Computed values

Q: What does r2SCAN give for rhombohedral NaNbO3 in R3m?
A: The volume is 12 Å³ per atom.
In the lab, NaNbO3 (Pbcm) shows a volume of 11.88 Å³/atom (diffraction).

Q: What does r²SCAN+rVV10 give for NaLi3MoO5 in Cc?
A: The volume is 10 Å³ per atom.

Q: What does PBEsol give for rock-salt GaN?
A: The volume is 9 Å³ per atom.
Measurements on GaN (P63mc) find a volume of 11.52 Å³/atom (diffraction).

Task: estimate the r²SCAN+rVV10 result for rhombohedral Al4C3 in R-3m.
Answer: volume 11 Å³ per atom
Measurements on Al4C3 (R-3m) find a volume of 11.42 Å³/atom (diffraction).